Simulation summary

Compound, Symmetry, Case, Method, Remark, Result, lab value
Cu1 Ga1 O4 Pt1, Imma, -, r2SCAN, -, vibrational entropy at 50 K 10.5 J/(mol K); vibrational entropy at 100 K 37.1 J/(mol K); vibrational entropy at 200 K 91.0 J/(mol K); vibrational entropy at 298 K 139.3 J/(mol K); vibrational entropy at 600 K 244.3 J/(mol K); vibrational entropy at 1000 K 329.7 J/(mol K), -
orthorhombic dicobalt phosphide (Co2P), -, -, r2SCAN, -, energy above the hull (EAH) 50 meV per atom; cohesive energy 4.69 eV/atom; electronic density of states at the Fermi level N(EF) 0.25 per eV per atom; bare Sommerfeld coefficient 1.80 mJ/(mol K²); D_calc 7.75 g cm⁻³, density = 7.55 g/cm³ (theoretical density)
GaNbO4, C2/m, -, r2SCAN, -, Cv(50 K) 12.0 J/(mol K); Cv(100 K) 42.6 J/(mol K); Cv(200 K) 87.6 J/(mol K); Cv(298 K) 111.0 J/(mol K); Cv(600 K) 136.8 J/(mol K); Cv(1000 K) 144.6 J/(mol K), -
Ge1 Sb1 Ti1, P4/nmm, -, PBEsol+DMFT at 600 K with a fixed double counting, -, "percentage of magnetic-ion-derived states at the poorer edge of the DMFT gap Eg, reported as 0 if Eg is zero or set by a wide band 0.00 %; electronic heat capacity coefficient by DMFT 3.48 mJ/(mol K²)", -
amorphous Sn51Zn29Zr11In9 oxide, -, -, r²SCAN+rVV10, a learned potential made the glass, vibrational entropy S_vib at 300 K 2.51 k_B per atom; ZPE 65.1 meV per atom, -
NiPt, P3m1, -, PBEsol+DMFT, -, Sommerfeld parameter γ 19.060 mJ/(mol K²), "Pt0.5Ni0.5 (alloy, disordered fcc, Fm-3m): Sommerfeld coefficient = 12.81 mJ/(mol K²) (polycrystal, disordered, low-temperature specific heat)"
Mg₂Ni₃Si Laves phase, -, -, r2SCAN, -, energy above the hull (EAH) 0.0 meV per atom; cohesive energy 4.12 eV/atom; electronic density of states at the Fermi level N(EF) 0.37 per eV per atom; bare Sommerfeld coefficient 5.22 mJ/(mol K²); D_calc 5.41 g cm⁻³, -
B4 La1 Zr1, P6/mmm, -, PET-OMAD-S (machine-learned potential), -, lowest optical phonon frequency at Γ (imaginary shown as negative) 177.9 1/cm; orientation-averaged linear thermal expansion coefficient αL(300 K) 7.539 ×10⁻⁶ K⁻¹; in-plane (⊥ c) coefficient of linear thermal expansion at 300 K 12.37 ×10⁻⁶ K⁻¹; linear thermal expansion coefficient parallel to the c axis at 300 K -2.122 ×10⁻⁶ K⁻¹; thermodynamic Grüneisen parameter γth at 300 K 2.064; Cp(300 K) 100.62 J/(mol K), -
Hf1 Mo2 N2, Immm, -, PBEsol+DMFT, -, Sommerfeld parameter γ 6.920 mJ/(mol K²), -
Ta5Mo4, I4/mmm, -, r2SCAN, -, energy above the hull (EAH) 21 meV per atom; cohesive energy 7.09 eV/atom; electronic density of states at the Fermi level N(EF) 0.64 per eV per atom; bare Sommerfeld coefficient 13.50 mJ/(mol K²); D_calc 14.13 g cm⁻³; formation energy E_f calculated with spin–orbit coupling (SOC) -0.171 eV/atom, -
V5W11, P4/mmm, -, r2SCAN, -, energy above the hull (EAH) 9 meV per atom; cohesive energy 7.02 eV/atom; electronic density of states at the Fermi level N(EF) 0.41 per eV per atom; bare Sommerfeld coefficient 15.5 mJ/(mol K²); D_calc 15.73 g cm⁻³; formation energy E_f calculated with spin–orbit coupling (SOC) -0.076 eV/atom, -
As1 C2 S1 Sc4, P6̄m2, -, r2SCAN, -, energy above the hull (EAH) 64 meV per atom; cohesive energy 5.91 eV/atom; electronic density of states at the Fermi level N(EF) 0.12 per eV per atom; bare Sommerfeld coefficient 2.24 mJ/(mol K²); D_calc 4.08 g cm⁻³, -
Ag2 Ga3 Zn6, P1̄, -, r2SCAN, -, energy above the hull (EAH) 73 meV per atom; cohesive energy 2.05 eV/atom; electronic density of states at the Fermi level N(EF) 0.24 per eV per atom; bare Sommerfeld coefficient 6.4 mJ/(mol K²); D_calc 7.80 g cm⁻³, -
Li2Sn2Te3, R-3m, element: Sn, "a learned potential, harmonic, on a structure that the potential relaxed and DFT didn't", -, "upper-to-lower edge frequency ratio of the lowest phonon band gap (machine-learning potential, 1 if no gap) 1.86; MLIP zero-point energy E_ZPE 25.4 meV per atom; vibrational entropy at 298 K from a machine-learning potential 296.8 J/(mol K); tin phonon band centre from a machine-learned interatomic potential 71 1/cm; √⟨u²⟩ per Cartesian direction for Sn at T = 298 K (machine-learned force field) 0.144 Å", -
lithium dihydrogen phosphite (LiH₂PO₃), Pna2₁, -, r2SCAN, -, Cv(50 K) 16.8 J/(mol K); Cv(100 K) 37.8 J/(mol K); Cv(200 K) 67.9 J/(mol K); Cv(298 K) 90.3 J/(mol K); Cv(600 K) 130.2 J/(mol K); Cv(1000 K) 151.2 J/(mol K), -
Ge2 Hf2 V1, P4/mbm, -, r2SCAN, -, energy above the hull (EAH) 47 meV per atom; cohesive energy 5.69 eV/atom; electronic density of states at the Fermi level N(EF) 0.48 per eV per atom; bare Sommerfeld coefficient 5.65 mJ/(mol K²); D_calc 10.61 g cm⁻³; formation energy E_f calculated with spin–orbit coupling (SOC) -0.659 eV/atom, -
HgMnTe2, R3m, -, r²SCAN+rVV10, -, Cv(50 K) 58.4 J/(mol K); Cv(100 K) 81.6 J/(mol K); Cv(200 K) 94.0 J/(mol K); Cv(298 K) 97.2 J/(mol K); Cv(600 K) 99.2 J/(mol K); Cv(1000 K) 99.6 J/(mol K), -
Y3RhIr2Zn2In, Amm2, -, r2SCAN, -, energy above the hull (EAH) 25 meV per atom; cohesive energy 4.91 eV/atom; electronic density of states at the Fermi level N(EF) 0.59 per eV per atom; bare Sommerfeld coefficient 12.51 mJ/(mol K²); D_calc 9.39 g cm⁻³; formation energy E_f calculated with spin–orbit coupling (SOC) -0.741 eV/atom, -
Ag2 Cl5 Zn1, C2/c, -, r²SCAN+rVV10, -, energy above the hull (EAH) 77 meV per atom; cohesive energy 2.68 eV/atom; electronic density of states at the Fermi level N(EF) 0.53 per eV per atom; bare Sommerfeld coefficient 10.00 mJ/(mol K²); D_calc 3.79 g cm⁻³, -
Co1 O4 Sb2, P4₂/m, -, r²SCAN+U, -, Cv(50 K) 32.9 J/(mol K); Cv(100 K) 70.0 J/(mol K); Cv(200 K) 116.2 J/(mol K); Cv(298 K) 140.0 J/(mol K); Cv(600 K) 163.8 J/(mol K); Cv(1000 K) 170.8 J/(mol K), -
H4 Se4 Tl3, P1̄, -, r²SCAN+rVV10, -, energy above the hull (EAH) 71 meV per atom; cohesive energy 2.61 eV/atom; electronic density of states at the Fermi level N(EF) 0.15 per eV per atom; bare Sommerfeld coefficient 3.8 mJ/(mol K²); D_calc 6.15 g cm⁻³; formation energy E_f calculated with spin–orbit coupling (SOC) -0.105 eV/atom, -
C3 In3 Nb2 Y4, C2/c, -, r2SCAN, -, energy above the hull (EAH) 66 meV per atom; cohesive energy 5.54 eV/atom; electronic density of states at the Fermi level N(EF) 0.39 per eV per atom; bare Sommerfeld coefficient 10.9 mJ/(mol K²); D_calc 6.43 g cm⁻³, -
magnesium hafnate (MgHfO₃), R3̄, -, r2SCAN, -, Cv(50 K) 11.0 J/(mol K); Cv(100 K) 33.5 J/(mol K); Cv(200 K) 73.5 J/(mol K); Cv(298 K) 95.0 J/(mol K); Cv(600 K) 115.5 J/(mol K); Cv(1000 K) 121.5 J/(mol K), -
Mg1 Rh5, Cm, -, r2SCAN, -, energy above the hull (EAH) 67 meV per atom; cohesive energy 4.94 eV/atom; electronic density of states at the Fermi level N(EF) 1.17 per eV per atom; bare Sommerfeld coefficient 16.50 mJ/(mol K²); D_calc 10.61 g cm⁻³, -
vanadium monoxide (VO), Pmmn, -, r²SCAN+U, -, volume V at T = 300 K 10.14 Å^3/atom; ρ(300 K) 5.48 g cm⁻³; bulk modulus without zero-point or thermal effects 178 GPa; volumetric elastic modulus at 0 K 173 GPa; volumetric elastic modulus at 300 K 170 GPa; Cp at 300 K 39.8 J/(mol K), "VO (Fm-3m): volume = 8.74 Å³/atom (diffraction), density = 5.76 g/cm³ (288 to 298 K), heat capacity = 10.86 cal/(mol K) (298 K)"
La4 P3 Te1, P6₃/mmc, -, r²SCAN+rVV10, -, energy above the hull (EAH) 7 meV per atom; cohesive energy 5.63 eV/atom; electronic density of states at the Fermi level N(EF) 0.24 per eV per atom; bare Sommerfeld coefficient 4.56 mJ/(mol K²); D_calc 5.52 g cm⁻³; formation energy E_f calculated with spin–orbit coupling (SOC) -1.873 eV/atom, -
Mn2NbGa, P4/mmm, -, r2SCAN, -, energy above the hull (EAH) 84 meV per atom; cohesive energy 4.09 eV/atom; electronic density of states at the Fermi level N(EF) 0.58 per eV per atom; bare Sommerfeld coefficient 5.48 mJ/(mol K²); D_calc 7.45 g cm⁻³, -
Br6 Mo1, R3̄, at 8 GPa, PBEsol+DMFT, -, Sommerfeld parameter γ 1.652 mJ/(mol K²), -
B2 Pd3 Pt3, Cmcm, -, r2SCAN, -, energy above the hull (EAH) 23 meV per atom; cohesive energy 5.45 eV/atom; electronic density of states at the Fermi level N(EF) 0.41 per eV per atom; bare Sommerfeld coefficient 7.76 mJ/(mol K²); D_calc 14.38 g cm⁻³; formation energy E_f calculated with spin–orbit coupling (SOC) -0.218 eV/atom, -
scheelite-type lanthanum arsenate (LaAsO4), -, -, r2SCAN, -, Cv(50 K) 19.2 J/(mol K); Cv(100 K) 51.6 J/(mol K); Cv(200 K) 90.6 J/(mol K); Cv(298 K) 112.2 J/(mol K); Cv(600 K) 136.8 J/(mol K); Cv(1000 K) 144.6 J/(mol K), -
Ag3 Mg1 Sb4 Sr2, P4̄m2, -, r²SCAN+rVV10, -, energy above the hull (EAH) 51 meV per atom; cohesive energy 3.21 eV/atom; electronic density of states at the Fermi level N(EF) 0.11 per eV per atom; bare Sommerfeld coefficient 2.7 mJ/(mol K²); D_calc 6.36 g cm⁻³; formation energy E_f calculated with spin–orbit coupling (SOC) -0.574 eV/atom, -
MgMnP2O7, C2, -, r²SCAN+U, -, Cv(50 K) 24 J/(mol K); Cv(100 K) 69 J/(mol K); Cv(200 K) 138 J/(mol K); Cv(298 K) 178 J/(mol K); Cv(600 K) 236 J/(mol K); Cv(1000 K) 258 J/(mol K), -